In2ZnZr [P4/mmm] was studied in DFT-PBEsol, where its phonon-limited resistivity at 300 K along the best direction equals 8.31 μΩ cm, its ratio of the highest to the lowest resistivity by direction equals 1.03, its phonon-limited resistivity at 77 K by Ziman's formula equals 1.41 μΩ cm, its rise of the phonon-limited resistivity with temperature at 300 K equals 0.356 % per K, its Drude lifetime of the electrons at 300 K equals 20.9 fs and its plasma energy in PBEsol equals 5.27 eV.

CSeZr2 MAX phase was studied in DFT-PBEsol, where its phonon-limited resistivity at 300 K along the best direction equals 12.15 μΩ cm, its ratio of the highest to the lowest resistivity by direction equals 1.64, its phonon-limited resistivity at 77 K by Ziman's formula equals 1.24 μΩ cm, its rise of the phonon-limited resistivity with temperature at 300 K equals 0.43 % per K, its Drude lifetime of the electrons at 300 K equals 38.5 fs and its plasma energy in PBEsol equals 3.02 eV.

Within DFT-PBEsol, CMg2NbSc [P3m1] is found to have a phonon-limited resistivity at 300 K along the best direction of 16.40 μΩ cm, a ratio of the highest to the lowest resistivity by direction of 6.48, a phonon-limited resistivity at 77 K by Ziman's formula of 2.60 μΩ cm, a rise of the phonon-limited resistivity with temperature at 300 K of 0.40 % per K, a Drude lifetime of the electrons at 300 K of 22.9 fs and a plasma energy in PBEsol of 3.06 eV.

Li3Pd2 [R-3m] was studied in DFT (r2SCAN), where its phonon-limited resistivity at 300 K along the best direction equals 6.57 μΩ cm, its ratio of the highest to the lowest resistivity by direction equals 1.74, its phonon-limited resistivity at 77 K by Ziman's formula in r2SCAN equals 1.60 μΩ cm, its rise of the phonon-limited resistivity with temperature at 300 K in r2SCAN equals 0.373 % per K, its Drude lifetime of the electrons at 300 K in r2SCAN equals 22.7 fs and its plasma energy in r2SCAN equals 4.84 eV.

Within DFT-PBEsol, BaIr2In9 [P6/mmm] is found to have a phonon-limited resistivity at 300 K along the best direction of 24.95 μΩ cm, a ratio of the highest to the lowest resistivity by direction of 1.90, a phonon-limited resistivity at 77 K by Ziman's formula of 8.10 μΩ cm, a rise of the phonon-limited resistivity with temperature at 300 K of 0.341 % per K, a Drude lifetime of the electrons at 300 K of 18.4 fs and a plasma energy in PBEsol of 2.70 eV.

V2C [Pnnm] was studied in DFT-PBEsol, where its phonon-limited resistivity at 300 K along the best direction equals 27.04 μΩ cm, its ratio of the highest to the lowest resistivity by direction equals 1.25, its phonon-limited resistivity at 77 K by Ziman's formula equals 2.29 μΩ cm, its rise of the phonon-limited resistivity with temperature at 300 K equals 0.43 % per K, its Drude lifetime of the electrons at 300 K equals 19.2 fs and its plasma energy in PBEsol equals 2.93 eV.

Within DFT-PBEsol, H5Li2Ta [R-3m] is found to have a phonon-limited resistivity at 300 K along the best direction of 53.13 μΩ cm, a ratio of the highest to the lowest resistivity by direction of 29.38, a phonon-limited resistivity at 77 K by Ziman's formula of 15.59 μΩ cm, a rise of the phonon-limited resistivity with temperature at 300 K of 0.38 % per K, a Drude lifetime of the electrons at 300 K of 4.1 fs and a plasma energy in PBEsol of 3.89 eV.

MgCuGe [P4/nmm] was studied in DFT-PBEsol, where its phonon-limited resistivity at 300 K along the best direction equals 7.40 μΩ cm, its ratio of the highest to the lowest resistivity by direction equals 1.67, its phonon-limited resistivity at 77 K by Ziman's formula equals 1.33 μΩ cm, its rise of the phonon-limited resistivity with temperature at 300 K equals 0.36 % per K, its Drude lifetime of the electrons at 300 K equals 15.7 fs and its plasma energy in PBEsol equals 6.04 eV.

AlGaRu [P4/mmm] was studied in DFT-PBEsol, where its phonon-limited resistivity at 300 K along the best direction equals 33.75 μΩ cm, its ratio of the highest to the lowest resistivity by direction equals 1.85, its phonon-limited resistivity at 77 K by Ziman's formula equals 5.81 μΩ cm, its rise of the phonon-limited resistivity with temperature at 300 K equals 0.38 % per K, its Drude lifetime of the electrons at 300 K equals 27.3 fs and its plasma energy in PBEsol equals 1.92 eV.

Within DFT-PBEsol, CaN4Nb2Sc [P-3m1] is found to have a phonon-limited resistivity at 300 K along the best direction of 41.92 μΩ cm, a ratio of the highest to the lowest resistivity by direction of 2.17, a phonon-limited resistivity at 77 K by Ziman's formula of 2.75 μΩ cm, a rise of the phonon-limited resistivity with temperature at 300 K of 0.47 % per K, a Drude lifetime of the electrons at 300 K of 9.0 fs and a plasma energy in PBEsol of 3.26 eV.

LaRh2Si2 [I4/mmm] was studied in DFT-PBEsol, where its phonon-limited resistivity at 300 K along the best direction equals 18.10 μΩ cm, its ratio of the highest to the lowest resistivity by direction equals 2.03 and its resistivity at 300 K of a square wire 8 nm wide equals 26.0 μΩ cm.

Bi2Pd [Fm-3m] was studied in DFT-PBEsol, where its phonon-limited resistivity at 300 K along the best direction equals 9.81 μΩ cm, its ratio of the highest to the lowest resistivity by direction equals 1.00, its phonon-limited resistivity at 77 K by Ziman's formula equals 2.11 μΩ cm, its rise of the phonon-limited resistivity with temperature at 300 K equals 0.34 % per K, its Drude lifetime of the electrons at 300 K equals 14.6 fs and its plasma energy in PBEsol equals 5.85 eV.

Within DFT-PBEsol, InTiZr2 [P4/mmm] is found to have a phonon-limited resistivity at 300 K along the best direction of 37.23 μΩ cm, a ratio of the highest to the lowest resistivity by direction of 1.18, a phonon-limited resistivity at 77 K by Ziman's formula of 6.59 μΩ cm, a rise of the phonon-limited resistivity with temperature at 300 K of 0.36 % per K, a Drude lifetime of the electrons at 300 K of 9.4 fs and a plasma energy in PBEsol of 3.65 eV.

Within DFT-PBEsol, YCuIn [P-62m] is found to have a phonon-limited resistivity at 300 K along the best direction of 13.75 μΩ cm, a ratio of the highest to the lowest resistivity by direction of 3.46, a phonon-limited resistivity at 77 K by Ziman's formula of 5.00 μΩ cm, a rise of the phonon-limited resistivity with temperature at 300 K of 0.349 % per K, a Drude lifetime of the electrons at 300 K of 14.9 fs and a plasma energy in PBEsol of 3.55 eV.

Within DFT (r2SCAN), CaZn5 [P6/mmm] is found to have a phonon-limited resistivity at 300 K along the best direction of 9.42 μΩ cm.

Ac2ClNi2 [P-6m2] was studied in DFT-PBEsol, where its phonon-limited resistivity at 300 K along the best direction equals 47.47 μΩ cm, its ratio of the highest to the lowest resistivity by direction equals 12.51, its phonon-limited resistivity at 77 K by Ziman's formula equals 14.17 μΩ cm, its rise of the phonon-limited resistivity with temperature at 300 K equals 0.35 % per K, its Drude lifetime of the electrons at 300 K equals 9.3 fs and its plasma energy in PBEsol equals 2.77 eV.

Os2TaTi [Fm-3m] was studied in DFT-PBEsol, where its phonon-limited resistivity at 300 K along the best direction equals 42.61 μΩ cm, its ratio of the highest to the lowest resistivity by direction equals 1.00, its phonon-limited resistivity at 77 K by Ziman's formula equals 6.46 μΩ cm, its rise of the phonon-limited resistivity with temperature at 300 K equals 0.36 % per K, its Drude lifetime of the electrons at 300 K equals 4.9 fs and its plasma energy in PBEsol equals 4.83 eV.

As measured, Ca2N (R-3m) has a plasma energy of 2.78 eV (Drude-Lorentz fit to reflectivity). Ca2N [R-3m] was studied in DFT-PBEsol, where its phonon-limited resistivity at 300 K along the best direction equals 7.61 μΩ cm, its ratio of the highest to the lowest resistivity by direction equals 15.94, its phonon-limited resistivity at 77 K by Ziman's formula equals 1.01 μΩ cm, its rise of the phonon-limited resistivity with temperature at 300 K equals 0.41 % per K, its Drude lifetime of the electrons at 300 K equals 61.2 fs and its plasma energy in PBEsol equals 2.69 eV.

AuRbZn2 [R-3m] was studied in DFT-PBEsol, where its phonon-limited resistivity at 300 K along the best direction equals 11.13 μΩ cm, its ratio of the highest to the lowest resistivity by direction equals 11.61, its phonon-limited resistivity at 77 K by Ziman's formula equals 3.59 μΩ cm, its rise of the phonon-limited resistivity with temperature at 300 K equals 0.34 % per K, its Drude lifetime of the electrons at 300 K equals 10.6 fs and its plasma energy in PBEsol equals 5.37 eV.

Within DFT-PBEsol, BHf2Te MAX phase is found to have a phonon-limited resistivity at 300 K along the best direction of 26.77 μΩ cm, a ratio of the highest to the lowest resistivity by direction of 1.08, a phonon-limited resistivity at 77 K by Ziman's formula of 4.05 μΩ cm, a rise of the phonon-limited resistivity with temperature at 300 K of 0.40 % per K, a Drude lifetime of the electrons at 300 K of 9.9 fs and a plasma energy in PBEsol of 4.24 eV.

Within DFT-PBEsol, Be2RbSb2 [I4/mmm] is found to have a phonon-limited resistivity at 300 K along the best direction of 22.87 μΩ cm, a ratio of the highest to the lowest resistivity by direction of 235.09, a phonon-limited resistivity at 77 K by Ziman's formula of 6.81 μΩ cm, a rise of the phonon-limited resistivity with temperature at 300 K of 0.37 % per K, a Drude lifetime of the electrons at 300 K of 7.1 fs and a plasma energy in PBEsol of 4.48 eV.

ScHfZr2 [P-6m2] was studied in DFT-PBEsol, where its phonon-limited resistivity at 300 K along the best direction equals 58.15 μΩ cm, its ratio of the highest to the lowest resistivity by direction equals 2.01, its phonon-limited resistivity at 77 K by Ziman's formula equals 11.85 μΩ cm, its rise of the phonon-limited resistivity with temperature at 300 K equals 0.36 % per K, its Drude lifetime of the electrons at 300 K equals 8.0 fs and its plasma energy in PBEsol equals 2.96 eV.

InNbS2 [P-6m2] was studied in DFT-PBEsol, where its phonon-limited resistivity at 300 K along the best direction equals 51.02 μΩ cm, its ratio of the highest to the lowest resistivity by direction equals 1.14 and its resistivity at 300 K of a square wire 8 nm wide equals 70.8 μΩ cm.

Within DFT-PBEsol, CdInPt [I4/mmm] is found to have a phonon-limited resistivity at 300 K along the best direction of 8.81 μΩ cm, a ratio of the highest to the lowest resistivity by direction of 1.01 and a resistivity at 300 K of a square wire 8 nm wide of 20.1 μΩ cm.

AuInPtSn [P3m1] was studied in DFT-PBEsol, where its phonon-limited resistivity at 300 K along the best direction equals 7.94 μΩ cm, its ratio of the highest to the lowest resistivity by direction equals 2.88, its phonon-limited resistivity at 77 K by Ziman's formula equals 2.16 μΩ cm, its rise of the phonon-limited resistivity with temperature at 300 K equals 0.343 % per K, its Drude lifetime of the electrons at 300 K equals 9.7 fs and its plasma energy in PBEsol equals 7.04 eV.

Within DFT (r2SCAN), AsBaGeRh2 [I4mm] is found to have a phonon-limited resistivity at 300 K along the best direction of 32.31 μΩ cm, a ratio of the highest to the lowest resistivity by direction of 1.99, a phonon-limited resistivity at 77 K by Ziman's formula in r2SCAN of 7.04 μΩ cm, a rise of the phonon-limited resistivity with temperature at 300 K in r2SCAN of 0.354 % per K, a Drude lifetime of the electrons at 300 K in r2SCAN of 10.5 fs and a plasma energy in r2SCAN of 3.47 eV.

Co2HfSi2 [I4/mmm] was studied in DFT-PBEsol, where its phonon-limited resistivity at 300 K along the best direction equals 7.73 μΩ cm, its ratio of the highest to the lowest resistivity by direction equals 2.43, its phonon-limited resistivity at 77 K by Ziman's formula equals 1.78 μΩ cm, its rise of the phonon-limited resistivity with temperature at 300 K equals 0.385 % per K, its Drude lifetime of the electrons at 300 K equals 19.1 fs and its plasma energy in PBEsol equals 4.49 eV.

Measurements on MgB2 (P6/mmm) find a plasma energy of 6.3 eV (roughly, along c, from the spectral weight below 1.7 eV, at room temperature, by ellipsometry and reflectivity, on a single crystal). Within DFT (r2SCAN), AlB2-type MgB2 [P6/mmm] is found to have a phonon-limited resistivity at 300 K along the best direction of 6.28 μΩ cm, a ratio of the highest to the lowest resistivity by direction of 1.04, a phonon-limited resistivity at 77 K by Ziman's formula in r2SCAN of 0.08 μΩ cm, a rise of the phonon-limited resistivity with temperature at 300 K in r2SCAN of 0.64 % per K, a Drude lifetime of the electrons at 300 K in r2SCAN of 15.1 fs and a plasma energy in r2SCAN of 7.10 eV.

B2N2Zr3 [R-3m] was studied in DFT-PBEsol, where its phonon-limited resistivity at 300 K along the best direction equals 10.01 μΩ cm, its ratio of the highest to the lowest resistivity by direction equals 1.70, its phonon-limited resistivity at 77 K by Ziman's formula equals 0.74 μΩ cm, its rise of the phonon-limited resistivity with temperature at 300 K equals 0.47 % per K, its Drude lifetime of the electrons at 300 K equals 15.2 fs and its plasma energy in PBEsol equals 5.26 eV.

CdPbPd6 [Fm-3m] was studied in DFT-PBEsol, where its phonon-limited resistivity at 300 K along the best direction equals 20.11 μΩ cm, its ratio of the highest to the lowest resistivity by direction equals 1.00, its phonon-limited resistivity at 77 K by Ziman's formula equals 3.86 μΩ cm, its rise of the phonon-limited resistivity with temperature at 300 K equals 0.35 % per K, its Drude lifetime of the electrons at 300 K equals 16.5 fs and its plasma energy in PBEsol equals 3.84 eV.

Ga2IrTh3Zn3 [P-62m] was studied in DFT-PBEsol, where its phonon-limited resistivity at 300 K along the best direction equals 74.73 μΩ cm, its ratio of the highest to the lowest resistivity by direction equals 1.38, its phonon-limited resistivity at 77 K by Ziman's formula equals 17.27 μΩ cm, its rise of the phonon-limited resistivity with temperature at 300 K equals 0.34 % per K, its Drude lifetime of the electrons at 300 K equals 8.9 fs and its plasma energy in PBEsol equals 2.59 eV.

Within DFT-PBEsol, Ni2SbTe2 [R3m] is found to have a phonon-limited resistivity at 300 K along the best direction of 21.66 μΩ cm, a ratio of the highest to the lowest resistivity by direction of 3.36, a phonon-limited resistivity at 77 K by Ziman's formula of 5.37 μΩ cm, a rise of the phonon-limited resistivity with temperature at 300 K of 0.35 % per K, a Drude lifetime of the electrons at 300 K of 11.2 fs and a plasma energy in PBEsol of 3.94 eV.